Simulation summary

Task: estimate the r2SCAN+rVV10 shifted to the HSE06 gap result for Na3Tm2BiTe6 (space group C2/m).
Answer: refractive index n (λ → ∞) 2.85, high-frequency dielectric constant 8.12, refractive index at 589 nm 3.26, zero-frequency electronic birefringence Δn(0) 0.208, optical anisotropy Δn (589 nm) 0.347 and Abbe number 4.9

Q: What does r2SCAN shifted to the HSE06 gap give for MgIrNbO6 (space group P42nm)?
A: The refractive index n (λ → ∞) is 2.77, the high-frequency dielectric constant is 7.65, the refractive index at 589 nm is 3.79, the zero-frequency electronic birefringence Δn(0) is 0.042, the optical anisotropy Δn (589 nm) is 0.002 and the photon energy at which the direct absorption coefficient reaches 1 μm⁻¹ is 1.57 eV.

Q: What does r2SCAN+rVV10 shifted to the HSE06 gap give for Sr2SnGeTe4 (space group P2/m)?
A: The refractive index n (λ → ∞) is 3.28, the high-frequency dielectric constant is 10.8, the refractive index at 589 nm is 4.27, the zero-frequency electronic birefringence Δn(0) is 0.185, the optical anisotropy Δn (589 nm) is 0.710 and the photon energy at which the direct absorption coefficient reaches 1 μm⁻¹ is 1.95 eV.

Q: What does r2SCAN shifted to the HSE06 gap give for Rb3AmF8 (space group I4/mmm)?
A: The refractive index n (λ → ∞) is 1.58, the high-frequency dielectric constant is 2.49, the refractive index at 589 nm is 1.62, the zero-frequency electronic birefringence Δn(0) is 0.014, the optical anisotropy Δn (589 nm) is 0.026 and the photon energy at which the direct absorption coefficient reaches 1 μm⁻¹ is 3.13 eV.

Q: What does r2SCAN+rVV10 shifted to the HSE06 gap give for C15H18O3S2 (space group Cc)?
A: The refractive index n (λ → ∞) is 1.74, the high-frequency dielectric constant is 3.03, the refractive index at 589 nm is 1.78, the zero-frequency electronic birefringence Δn(0) is 0.188, the optical anisotropy Δn (589 nm) is 0.201 and the Abbe number is 22.

Task: estimate the r2SCAN+U shifted to the HSE06 gap result for NaMnZr2F11 (space group C2/m).
Answer: refractive index n (λ → ∞) 1.48, high-frequency dielectric constant 2.18, refractive index at 589 nm 1.49, zero-frequency electronic birefringence Δn(0) 0.029, optical anisotropy Δn (589 nm) 0.031 and Abbe number 69

Q: What does r2SCAN+rVV10 shifted to the HSE06 gap give for K3HBrCl (space group P2_1/m)?
A: The refractive index n (λ → ∞) is 1.58, the high-frequency dielectric constant is 2.49, the refractive index at 589 nm is 1.60, the zero-frequency electronic birefringence Δn(0) is 0.009, the optical anisotropy Δn (589 nm) is 0.011 and the Abbe number is 33.

Q: What does r2SCAN shifted to the HSE06 gap with spin–orbit coupling give for CsKIn2I8 (space group R-3)?
A: The refractive index n (λ → ∞) is 1.95, the high-frequency dielectric constant is 3.81, the refractive index at 589 nm is 2.04, the zero-frequency electronic birefringence Δn(0) is 0.028, the optical anisotropy Δn (589 nm) is 0.039 and the Abbe number is 13.

Task: estimate the r2SCAN+rVV10 shifted to the HSE06 gap result for KAuS3 (space group C2/c).
Answer: refractive index n (λ → ∞) 2.33, high-frequency dielectric constant 5.41, refractive index at 589 nm 2.50, zero-frequency electronic birefringence Δn(0) 0.457, optical anisotropy Δn (589 nm) 0.581 and Abbe number 8.6

Task: estimate the r2SCAN+rVV10 shifted to the HSE06 gap result for molybdenite (MoS2) (space group P6_3/mmc).
Answer: refractive index n (λ → ∞) 3.45, high-frequency dielectric constant 11.9, refractive index at 589 nm 4.58, zero-frequency electronic birefringence Δn(0) 0.812, optical anisotropy Δn (589 nm) 2.047 and photon energy at which the direct absorption coefficient reaches 1 μm⁻¹ 2.12 eV
When it is measured, the refractive index is 4.7 (hexagonal, at 589 nm, single value for anisotropic crystal), the electronic permittivity is 15.2 (2H, in the basal plane, infrared reflectivity) and the size of the birefringence is 2.3 (single crystal).

Task: estimate the r2SCAN+rVV10 shifted to the HSE06 gap result for Tl2Y2PaSe6 (space group C2/m).
Answer: refractive index n (λ → ∞) 2.41, high-frequency dielectric constant 5.83, refractive index at 589 nm 2.59, zero-frequency electronic birefringence Δn(0) 0.044, optical anisotropy Δn (589 nm) 0.127 and photon energy at which the direct absorption coefficient reaches 1 μm⁻¹ 2.24 eV

Q: What does r2SCAN+rVV10 shifted to the HSE06 gap give for Ca8AuBi5 (space group I-4)?
A: The refractive index n (λ → ∞) is 3.63, the high-frequency dielectric constant is 13.2, the refractive index at 589 nm is 4.16, the zero-frequency electronic birefringence Δn(0) is 0.124, the optical anisotropy Δn (589 nm) is 0.079 and the photon energy at which the direct absorption coefficient reaches 1 μm⁻¹ is 1.16 eV.

Q: What does r2SCAN shifted to the HSE06 gap give for RbLi2H3 (space group I4/mmm)?
A: The refractive index n (λ → ∞) is 1.74, the high-frequency dielectric constant is 3.04, the refractive index at 589 nm is 1.79, the zero-frequency electronic birefringence Δn(0) is 0.028, the optical anisotropy Δn (589 nm) is 0.033 and the Abbe number is 22.

Q: What does r2SCAN shifted to the HSE06 gap give for YAlO3 (space group Pnma)?
A: The refractive index n (λ → ∞) is 1.90, the high-frequency dielectric constant is 3.60, the refractive index at 589 nm is 1.92, the zero-frequency electronic birefringence Δn(0) is 0.026, the optical anisotropy Δn (589 nm) is 0.027 and the Abbe number is 62.
In experiments on it, the refractive index is 1.97 (mean index), the electronic permittivity is 3.625 (orthorhombic distorted perovskite (Pbnm), single crystal, along b, 300 K, spectroscopic ellipsometry) and the size of the birefringence is 0.017 (single crystal, at 589 nm).

Task: estimate the r2SCAN shifted to the HSE06 gap with spin–orbit coupling result for BaSr3Pb2 (space group Pmc2_1).
Answer: refractive index n (λ → ∞) 4.24, high-frequency dielectric constant 18.0, refractive index at 589 nm 3.10, zero-frequency electronic birefringence Δn(0) 0.296, optical anisotropy Δn (589 nm) 0.161 and photon energy at which the direct absorption coefficient reaches 1 μm⁻¹ 0.45 eV

Task: estimate the r2SCAN+rVV10 shifted to the HSE06 gap result for Sr2LaAgTe4 (space group P2/m).
Answer: refractive index n (λ → ∞) 2.66, high-frequency dielectric constant 7.06, refractive index at 589 nm 3.03, zero-frequency electronic birefringence Δn(0) 0.044, optical anisotropy Δn (589 nm) 0.107 and photon energy at which the direct absorption coefficient reaches 1 μm⁻¹ 2.31 eV

Task: estimate the r2SCAN+rVV10 shifted to the HSE06 gap result for PbSn2Br6 (space group R-3m).
Answer: refractive index n (λ → ∞) 2.27, high-frequency dielectric constant 5.17, refractive index at 589 nm 2.41, zero-frequency electronic birefringence Δn(0) 0.080, optical anisotropy Δn (589 nm) 0.087 and Abbe number 12

Q: What does r2SCAN shifted to the HSE06 gap give for Zn4O(AsO4)2 (space group P2_1/c)?
A: The refractive index n (λ → ∞) is 1.82, the high-frequency dielectric constant is 3.31, the refractive index at 589 nm is 1.85, the zero-frequency electronic birefringence Δn(0) is 0.009, the optical anisotropy Δn (589 nm) is 0.009 and the Abbe number is 39.

Task: estimate the r2SCAN+U shifted to the HSE06 gap result for Ni2InGeO6 (space group P1).
Answer: refractive index n (λ → ∞) 2.34, high-frequency dielectric constant 5.47, refractive index at 589 nm 3.03, zero-frequency electronic birefringence Δn(0) 0.419, optical anisotropy Δn (589 nm) 1.222 and photon energy at which the direct absorption coefficient reaches 1 μm⁻¹ 2.12 eV

Task: estimate the r2SCAN shifted to the HSE06 gap result for SrPdTeO6 (space group P312).
Answer: refractive index n (λ → ∞) 2.10, high-frequency dielectric constant 4.40, refractive index at 589 nm 2.19, zero-frequency electronic birefringence Δn(0) 0.209, optical anisotropy Δn (589 nm) 0.256 and Abbe number 15

Task: estimate the r2SCAN+rVV10 shifted to the HSE06 gap result for AsSCl (space group P2_1/c).
Answer: refractive index n (λ → ∞) 2.35, high-frequency dielectric constant 5.50, refractive index at 589 nm 2.47, zero-frequency electronic birefringence Δn(0) 0.176, optical anisotropy Δn (589 nm) 0.232 and Abbe number 14

Task: estimate the r2SCAN+rVV10 shifted to the HSE06 gap result for C12H12Cl3FN4O3S (space group P1).
Answer: refractive index n (λ → ∞) 1.75, high-frequency dielectric constant 3.05, refractive index at 589 nm 1.79, zero-frequency electronic birefringence Δn(0) 0.217, optical anisotropy Δn (589 nm) 0.247 and Abbe number 23

Task: estimate the r2SCAN+rVV10 shifted to the HSE06 gap result for C13H18O2 (space group P-1).
Answer: refractive index n (λ → ∞) 1.65, high-frequency dielectric constant 2.71, refractive index at 589 nm 1.67, zero-frequency electronic birefringence Δn(0) 0.061, optical anisotropy Δn (589 nm) 0.069 and Abbe number 54

Task: estimate the r2SCAN+rVV10 shifted to the HSE06 gap result for C14H22N2NiO4S4 (space group P-1).
Answer: refractive index n (λ → ∞) 1.84, high-frequency dielectric constant 3.40, refractive index at 589 nm 1.95, zero-frequency electronic birefringence Δn(0) 0.494, optical anisotropy Δn (589 nm) 0.685 and photon energy at which the direct absorption coefficient reaches 1 μm⁻¹ 2.79 eV

Task: estimate the r2SCAN+rVV10 shifted to the HSE06 gap result for Rb2Hg2Te2Se (space group C2/m).
Answer: refractive index n (λ → ∞) 2.75, high-frequency dielectric constant 7.55, refractive index at 589 nm 3.06, zero-frequency electronic birefringence Δn(0) 0.481, optical anisotropy Δn (589 nm) 0.624 and photon energy at which the direct absorption coefficient reaches 1 μm⁻¹ 1.37 eV

Task: estimate the r2SCAN shifted to the HSE06 gap result for NaPrCr2O8 (space group I-4m2).
Answer: refractive index n (λ → ∞) 2.05, high-frequency dielectric constant 4.19, refractive index at 589 nm 2.13, zero-frequency electronic birefringence Δn(0) 0.119, optical anisotropy Δn (589 nm) 0.130 and Abbe number 17

Q: What does r2SCAN+rVV10 shifted to the HSE06 gap give for Ag2TcCl6 (space group R-3)?
A: The refractive index n (λ → ∞) is 2.20, the high-frequency dielectric constant is 4.84, the refractive index at 589 nm is 2.38, the zero-frequency electronic birefringence Δn(0) is 0.054, the optical anisotropy Δn (589 nm) is 0.073 and the photon energy at which the direct absorption coefficient reaches 1 μm⁻¹ is 2.71 eV.

Task: estimate the r2SCAN+rVV10 shifted to the HSE06 gap result for RbPaCl6 (space group R-3m).
Answer: refractive index n (λ → ∞) 1.77, high-frequency dielectric constant 3.15, refractive index at 589 nm 1.82, zero-frequency electronic birefringence Δn(0) 0.018, optical anisotropy Δn (589 nm) 0.019 and Abbe number 25

Q: What does r2SCAN shifted to the HSE06 gap give for CdInCrS4 (space group Imma)?
A: The refractive index n (λ → ∞) is 2.59, the high-frequency dielectric constant is 6.72, the refractive index at 589 nm is 2.81, the zero-frequency electronic birefringence Δn(0) is 0.024, the optical anisotropy Δn (589 nm) is 0.028 and the photon energy at which the direct absorption coefficient reaches 1 μm⁻¹ is 2.73 eV.

Q: What does r2SCAN+rVV10 shifted to the HSE06 gap give for Rb2Na2TeS (space group P4mm)?
A: The refractive index n (λ → ∞) is 1.96, the high-frequency dielectric constant is 3.83, the refractive index at 589 nm is 2.06, the zero-frequency electronic birefringence Δn(0) is 0.032, the optical anisotropy Δn (589 nm) is 0.037 and the Abbe number is 12.

Q: What does r2SCAN shifted to the HSE06 gap give for RbBaRhF6 (space group F-43m)?
A: The refractive index n (λ → ∞) is 1.60, the high-frequency dielectric constant is 2.57, the refractive index at 589 nm is 1.62, the Abbe number is 65, the photon energy at which the direct absorption coefficient reaches 1 μm⁻¹ is 4.92 eV and the calculated energy difference ΔE (absorption onset minus band gap) is 0.28 eV.

Q: What does r2SCAN+U shifted to the HSE06 gap give for Rb4CoSi2O7 (space group P-1)?
A: The refractive index n (λ → ∞) is 1.59, the high-frequency dielectric constant is 2.54, the refractive index at 589 nm is 1.61, the zero-frequency electronic birefringence Δn(0) is 0.043, the optical anisotropy Δn (589 nm) is 0.048 and the Abbe number is 47.